Simulation summary

r2SCAN predicts that Ba3In8Ge3 (Immm) has an In–Ge nearest-neighbor distance of 2.83 Å, a shortest In–In bond length of 2.95 Å, a Ba–Ge nearest-neighbor distance of 3.43 Å and a Ba–In nearest-neighbor distance of 3.62 Å.
PBEsol gives CeCoGe (P4/nmm) a density of 8.19 g/cm³, an energy above the lowest-energy combination of other phases of 65 meV/atom and a density of states at the Fermi level of 1.69 per eV per atom.
r2SCAN shifted to the HSE06 gap gives InPO4·2H2O (P21/c) a photon energy at which the direct absorption coefficient reaches 1 μm⁻¹ of 6.84 eV, a calculated blueshift of the absorption onset from the bandgap of 0.81 eV, a photon energy at which the direct absorption coefficient reaches 10 μm⁻¹ of 7.57 eV, a direct optical absorption coefficient α at λ = 589 nm of 0.00 per μm and a maximum theoretical PV efficiency for a 0.5-micrometer-thick absorber (direct absorption only) of 0.0 %.
r2SCAN predicts that Ca4AuSn3 (Pmm2) has a N(E_F) including spin-orbit coupling of 0.53 per eV per atom.
HSE06 predicts that Pb4GeSn3 (Amm2) (-1.6% equibiaxial strain in (010)) has a mean density of states in a window of roughly ±0.2 eV centred on E_F of 0.108 states/eV per atom, an energy difference ΔE with respect to the unstrained lattice of 4.261 meV/atom and a half-trace of the in-plane stress tensor (compression negative) of -1.192 GPa.
r2SCAN predicts that dicalcium aluminate (Ima2) has a ΔH_f of -3.31 eV/atom. In the lab, Ca2Al2O5 (phase not stated) shows a formation enthalpy of -707 kcal/mol (298 K).
r2SCAN+rVV10 predicts that Cr(110) on TaN-ended TaN(10−11) (tungsten carbide structure) has a work of interfacial separation per unit area of 4.12 J m-2, an effective work of adhesion min(W_sep, 2γ_metal) of 4.12 J m-2, an equilibrium contact angle of 71.6 degrees and an interface distance d_int of 1.95 Å.
optB88-vdW predicts that CrS (C2/c) has a cell volume per atom of 15.4 Å³ per atom. When CrS (P63/mmc) is measured, the volume is 14.81 Å³/atom (diffraction).